Task: estimate the r2SCAN+U result for Mn$_{2}$CrV$_{3}$(PO$_{4}$)$_{6}$ (space group P1).
Answer: electric field gradient (EFG) V$_{zz}$ at chromium nuclei 0.56 ×10²¹ V/m², (V$_{xx}$ − V$_{yy}$)/V$_{zz}$ at the Cr site 0.39, magnitude of C$_{Q}$(Cr) 2.04 MHz and max. NQR freq. (Cr) 1.04 MHz

Q: What does RPA@PBEsol give for Sc$_{2}$InS (space group R$\bar{3}$m) (remark: doubtful: it includes the strain energy of another functional's geometry)?
A: The ΔH$_{f}$ is -1.27 eV/atom.

Task: estimate the r2SCAN with HSE06 band edges result for H$_{\mathrm{i}}$ in Sr$_{7}$Zr(BO$_{3}$)$_{6}$ (space group R$\bar{3}$).
Answer: (+/-) charge transition level above the VBM 3.52 eV and (+/-) charge transition level below the CBM 2.35 eV

Task: estimate the r2SCAN shifted to the HSE06 gap result for PbYCuO3 (space group Cmcm).
Answer: index of refraction along a at a wavelength of 589 nm 2.55, RI at 589 nm (along b) 2.58 and c-axis refractive index at 589 nm 2.28

Task: estimate the r2SCAN+SOC result for V$_{\mathrm{Hf}}$ (q = 0) in Mg$_{2}$HfO$_{4}$ (space group Fd$\bar{3}$m) (28-atom supercell).
Answer: calculated widest DOS gap near the Fermi level E$_{F}$ 3.358 eV and calculated energy gap between occupied and unoccupied states 3.358 eV

Q: What does r2SCAN meta-GGA give for Mn3NiPt4 (space group Cmmm)?
A: The bulk modulus B$_{0}$ is 189 GPa.

Q: What does r2SCAN meta-GGA give for Ti2CrRu (space group P4/mmm)?
A: The minimum Ti–Cr interatomic distance is 2.66 Å and the minimum Ti–Ru interatomic distance is 2.66 Å.

Task: estimate the r2SCAN+rVV10 result for K$_{3}$Ho$_{2}$ScTe$_{6}$ (space group C2/m).
Answer: hole mass along the a-axis 0.35 m_e, effective hole mass parallel to b 0.35 m_e and effective mass of holes along c* 2.4 m_e

Q: What does r2SCAN meta-GGA give for Ba$_{8}$In$_{2}$P (space group C2/m)?
A: The mean atomic volume is 53.7 Å^3/atom.

Task: estimate the r2SCAN+rVV10 result for LaBiCl$_{6}$ (space group C2/m).
Answer: conduction-band effective mass 2.40 m_e

Task: estimate the HSE06 + SOC result for the In$_{0.125}$Ga$_{0.875}$N/Al$_{0.875}$Ga$_{0.125}$N heterojunction grown on GaN(0001) (remark: this method failed a lab check: barrier for holes).
Answer: hole barrier from In$_{0.125}$Ga$_{0.875}$N into Al$_{0.875}$Ga$_{0.125}$N 0.633 eV

Q: What does DFT (PBEsol) give for Cr2Hf2C3 (space group R3m) (-1% biaxial strain in the (10-10) plane) (remark: doubtful: the average over energy may be far from the value at the Fermi level itself, and can even change the other way)?
A: The N(E) within ~0.2 eV of E$_{F}$ is 0.303 states/eV per atom.

Task: estimate the r2SCAN+D3(BJ)-ATM result for orthorhombic LaYO3 (space group Pnma).
Answer: lowest optical phonon frequency at Γ (imaginary shown as negative) 65.94 cm-1, ⟨ε$_{∞}$⟩ 4.252 and polarization-averaged long-wavelength refractive index 2.062

Task: estimate the r2SCAN meta-GGA result for Ca$_{3}$Pd$_{5}$In$_{6}$ (space group Pmmn).
Answer: resistivity–mean free path product along the worst axis 31.0 ×10⁻¹⁶ Ω m²

Task: estimate the r2SCAN+rVV10 with HSE06 band edges result for Fm-3m LaN(100) on Fd-3m La2Sn2O7(100).
Answer: hole barrier from LaN into La$_{2}$Sn$_{2}$O$_{7}$ 2.15 eV and electron barrier from La$_{2}$Sn$_{2}$O$_{7}$ into LaN -1.65 eV

Task: estimate the DFT (PBEsol) result for Mg4SSe2Te (space group Amm2, no. 38).
Answer: mean atomic volume 26.8 Å^3/atom

Task: estimate the r2SCAN meta-GGA result for LaIrSiH (space group P4/nmm).
Answer: DOS at E$_{F}$ with SOC 0.38 per eV per atom and cohesive energy E$_{c}$ including the spin-orbit interaction 5.30 eV/atom

Q: What does DFT-LDA give for Bi$_{2}$Hg$_{3}$S$_{2}$Cl$_{8}$ (space group C2/m)?
A: The calculated minimum direct band gap is 2.91 eV.
In experiments on Bi2Hg3S2Cl8 (C2/m), the optical gap is 3.26 eV (at an unstated temperature, by optical measurement).

Task: estimate the HSE06 hybrid DFT result for CuPdSnS4 (space group Imma).
Answer: size of the largest magnetic moment inside any palladium atomic sphere 0.44 μB and size of the largest magnetic moment inside any sulfur atomic sphere 0.11 μB

Task: estimate the r2SCAN+rVV10 result for KCuO$_{2}$ (010) grown on SrAl$_{4}$O$_{7}$ (100).
Answer: ideal work of separation 0.81 J m-2, shortest nearest-neighbor distance across the interface 2.51 Å and interface dipole potential -1.33 eV

Q: What does r2SCAN shifted to the HSE06 gap give for Na$_{2}$BeGeS$_{4}$ (space group I$\bar{4}$)?
A: The long-wavelength index of refraction is 2.14, the ε$_{∞}$ is 4.58, the refractive index at 589 nm is 2.23, the birefringence in the long-wavelength limit is 0.056, the birefringence at a wavelength of 589 nm is 0.057 and the Abbe number V$_{d}$ is 19.

Task: estimate the r2SCAN meta-GGA result for Zr$_{3}$Fe$_{4}$Ge$_{2}$Si$_{2}$ (space group Immm).
Answer: g(E$_{F}$) 0.51 per eV per atom

Q: What does r2SCAN+rVV10 shifted to the HSE06 gap give for CsCaYBr$_{6}$ (space group P$\bar{3}$1c)?
A: The long-wavelength index of refraction is 1.69, the ε$_{∞}$ is 2.86, the refractive index at 589 nm is 1.72, the birefringence in the long-wavelength limit is 0.003, the birefringence at a wavelength of 589 nm is 0.003 and the Abbe number V$_{d}$ is 33.

Q: What does r2SCAN meta-GGA give for CdUO$_{4}$ (space group Cmmm)?
A: The energy above hull (E$_{hull}$) is 0.0 meV/atom, the cohesion energy is 5.64 eV/atom, the density is 8.05 g/cm3 and the E$_{form}$ (SOC) is -2.694 eV/atom.

Q: What does r2SCAN meta-GGA give for NbMoN$_{2}$ (space group P6$_{3}$/mmc)?
A: The unit cell dimension a is 2.904 Å, the unit-cell edge length c is 11.44 Å, the density is 8.622 g/cm3, the nearest-neighbor distance averaged over all atoms is 2.200 Å and the minimum interatomic distance is 2.197 Å.

Q: What does the study of a defect (r2SCAN+rVV10, against HSE06's band edges) give for Ir on Pt's site in PtC4O2N2H10Cl2 (space group P-1)?
A: The dopant defect formation energy with E$_{F}$ at the centre of the gap is 1.19 eV.

Q: What does r2SCAN meta-GGA give for Ag$_{3}$AsO$_{4}$ (space group P$\bar{4}$3n) ((001) biaxial strain, ε = +2%)?
A: The strain energy E$_{s}$ is 3.066 meV/atom and the average in-plane normal stress (+ tensile, − compressive) is 1.642 GPa.

Task: estimate the r2SCAN meta-GGA result for SrCu9Zn2 (space group I41/amd).
Answer: shear modulus 43 GPa and elastic modulus 114 GPa

Q: What does r2SCAN+rVV10 give for Fd-3m HfW2(111) on Fddd Ag2SeO4(001)?
A: The shortest nearest-neighbor distance across the interface is 1.92 Å and the interface dipole potential is -1.67 eV.

Q: What does HISS give for Mg$_{2}$CdZn$_{2}$Te$_{5}$ (space group R3m)?
A: The calculated bandgap is 2.49 eV.

Task: estimate the r2SCAN meta-GGA result for Cs$_{8}$NaLi$_{3}$Ge$_{12}$As$_{4}$ (space group R3).
Answer: bulk modulus B$_{0}$ 19 GPa

Task: estimate the r2SCAN+rVV10 result for K$_{4}$NpS$_{5}$ (space group I4/m).
Answer: centroid of the occupied S 3p PDOS (E$_{VBM}$ = 0) -1.32 eV